First-principles data

Q: What does HSE06 with spin–orbit coupling give for hole-type charge carriers in orthorhombic Ga2 Ge1 O5 in Cmcm?
A: The thermoelectric power (TEP) at 900 K with doping of 1e+18 per cubic centimetre is 804 μV/K, the thermoelectric power (TEP) at 900 K with doping of 1e+19 per cubic centimetre is 606 μV/K, the thermoelectric power (TEP) at 900 K with doping of 1e+20 per cubic centimetre is 409 μV/K and the thermoelectric power (TEP) at 900 K with doping of 1e+21 per cubic centimetre is 218 μV/K.

Task: estimate the r2SCAN result for Ca2YMgO in P4/mmm.
Answer: EFG tensor eigenvalue V_zz for Mg 1.06 ×10²¹ V/m², quadrupole asymmetry parameter for magnesium 0.00, Mg quadrupolar coupling constant C_Q (absolute value) 5.12 MHz, position of the highest-frequency peak in the magnesium NQR spectrum 1.53 MHz, EFG tensor eigenvalue V_zz for O -2.14 ×10²¹ V/m² and quadrupole asymmetry parameter for oxygen 0.00

Task: estimate the r2SCAN result for monoclinic Sb1 Sc6 Se5 in C2/m.
Answer: (ρλ)_max (worst transport axis) 18.6 ×10⁻¹⁶ Ω m²

Q: What does PBEsol give for rock-salt GaAs in Fm-3m?
A: The volume per atom is 19 Å³ per atom.
In experiments on GaAs (F-43m), the volume is 22.59 Å³/atom (diffraction).